Task: estimate the r2SCAN result for HfTiCu in P4/nmm, no. 129.
Answer: calculated band gap 0.00 eV

As measured, unstrained ZnTe (F-43m) has a band gap of 2.39 eV (2 K).
Task: estimate the QSGW result for ZnTe in P6422 (-3.6% biaxial strain in the (11-20) plane).
Answer: calculated band gap 1.64 eV

Task: estimate the r2SCAN+rVV10 result for La$_{6}$IrBr$_{11}$ in C2/m, no. 12.
Answer: calculated band gap 0.76 eV

Task: estimate the HSE06+D3(BJ) result for TiSn2NbS8 in P3m1.
Answer: calculated band gap 0.00 eV

Task: estimate the HSE06 result for Ca2Bi2O2S3 in C2/m.
Answer: calculated band gap 2.32 eV

Task: estimate the r2SCAN result for AgPd(SO$_{4}$)$_{2}$ in P$\bar{1}$, no. 2.
Answer: calculated band gap 0.90 eV

Task: estimate the HSE06 result for La$_{3}$Zn$_{3}$SbSi$_{2}$O$_{14}$ in P321, no. 150.
Answer: calculated band gap 5.22 eV

Q: What does HSE06 give for Ce2N2S in P-3m1?
A: The calculated band gap is 2.00 eV.

Task: estimate the HSE06 result for Sr$_{2}$ZnPBi in Cmc2$_{1}$, no. 36.
Answer: calculated band gap 0.30 eV

In experiments on unstrained TaB2 (P6/mmm), the band gap is 0 eV (metallic, no gap).
Q: What does TPSS give for hexagonal TaB$_{2}$ (-1% uniaxial strain along [0001])?
A: The calculated band gap is 0.00 eV.

Q: What does GW (G0W0 from r2SCAN) give for Mg$_{3}$Ta$_{6}$O$_{11}$ in P$\bar{3}$m1, no. 164?
A: The calculated band gap is 1.43 eV.

Experiment gives undoped As2S1.5Se1.5 (amorphous) an optical gap of 2.0 eV.
Task: estimate the HSE06 result for a substitutionally disordered alloy of As$_{2}$S$_{1.5}$Se$_{1.5}$ in P2$_{1}$/c, no. 14.
Answer: calculated band gap 2.28 eV

Q: What does HSE06 give for Mn$_{3}$Ga$_{2}$O$_{8}$ in C2/m, no. 12?
A: The calculated band gap is 2.97 eV.

Q: What does HSE06 give for Cd$_{3}$SeS$_{2}$ in Fdd2, no. 43?
A: The calculated band gap is 1.89 eV.

Task: estimate the HSE06 result for TcAlGe in I4mm, no. 107.
Answer: calculated band gap 0.99 eV

Q: What does HSE06 give for Cs$_{6}$K$_{3}$AlSb$_{4}$ in P6$_{3}$/mmc, no. 194?
A: The calculated band gap is 1.42 eV.